Computed values

crystal	symmetry	case	method	result	expt.
SrAl$_{2}$Te$_{4}$	P4/nbm, no. 125	-	r2SCAN + SOC	valence-band spin splitting 0.00 meV; k-linear spin-splitting coefficient of the valence band 0.00 eV Å; conduction band spin-splitting energy 0.00 meV; conduction-band spin-splitting constant α 0.00 eV Å	-
HfTa$_{2}$MoC$_{4}$	C2/m, no. 12	-	r2SCAN	min. internuclear distance 2.185 Å	-
BaGeSe$_{2}$	Pmc2$_{1}$, no. 26	-	HSE06	ε$_{∞}$ 7.97; real part of the refractive index 2.82; refractive index anisotropy (Δn) 0.514; reflectivity below the band gap 0.227; electronic polarizability α$_{e}$ 19.2 Å³ per formula unit	-
Ti$_{5}$MoC$_{4}$Si$_{2}$	P3m1, no. 156	substitutional Ga impurity at the Si site (next to 3 Mo and 3 Ti), substitution level 1/8	r2SCAN	lattice constant a 3.066 Å; c-axis lattice parameter 17.64 Å; average distance from the dopant site to its 6 nearest neighbors 2.698 Å; relative change in mean atomic volume 0.372 %	-
Hg$_{3}$CrO$_{6}$	P-1, no. 2	-	r2SCAN+rVV10	shear elastic modulus 14 GPa; E-modulus 38 GPa	-
UFe3B2	P6/mmm	-	r2SCAN	U 6d partial density of states at the Fermi level per eV per U atom 0.18; U 5f partial density of states at the Fermi level per eV per U atom 0.77; Fe 3d partial density of states at the Fermi level per eV per Fe atom 0.83; B 2p partial density of states at the Fermi level per eV per B atom 0.11	-
L10 NiCu	-	-	r2SCAN	K$_{0}$ 193 GPa	-
demicheleite-(I) (BiSI)	Pnma	-	r2SCAN-L	atomic volume 33 Å³/atom	volume 29.62 Å³/atom (diffraction)
Cs$_{3}$PrAc$_{2}$Se$_{6}$	C2/m, no. 12	-	r2SCAN+rVV10	main component V$_{zz}$ of the EFG tensor at Ac 11.5 ×10²¹ V/m²; asymmetry parameter of the electric field gradient at Ac 0.02	-
corundum (aluminium oxide)	-	substitutional La impurity at the Al site paired with the H interstitial	HSE06	metastable (+/0) level relative to the valence band maximum 6.50 eV; metastable (+/0) level's depth below the conduction band minimum 1.61 eV; metastable (0/-) level relative to the valence band maximum 4.79 eV; metastable (0/-) level's depth below the conduction band minimum 3.32 eV	-
hexagonal rhenium diboride	P6$_{3}$/mmc, no. 194	-	r2SCAN+D3	shear modulus of a randomly oriented polycrystal 298 GPa; Young's modulus (isotropic average) 701 GPa; aggregate Poisson's ratio 0.177; C11 687 GPa; C12 163 GPa; C13 127 GPa	shear modulus 276 GPa (polycrystal, 300 K, resonant ultrasound spectroscopy), Young's modulus 661 GPa (hexagonal ReB2 type, 295 K, resonant ultrasound spectroscopy), Poisson's ratio 0.163 (polycrystal, 300 K, resonant ultrasound spectroscopy), C11 674 GPa (hexagonal ReB2 type, 295 K, resonant ultrasound spectroscopy), C12 192 GPa (hexagonal ReB2 type, 295 K, resonant ultrasound spectroscopy), C13 185 GPa (295 K, resonant ultrasound spectroscopy)
Np2O2S	P-3m1	-	r2SCAN	energy offset ΔE to the next same-spin valence band 0.00 eV	-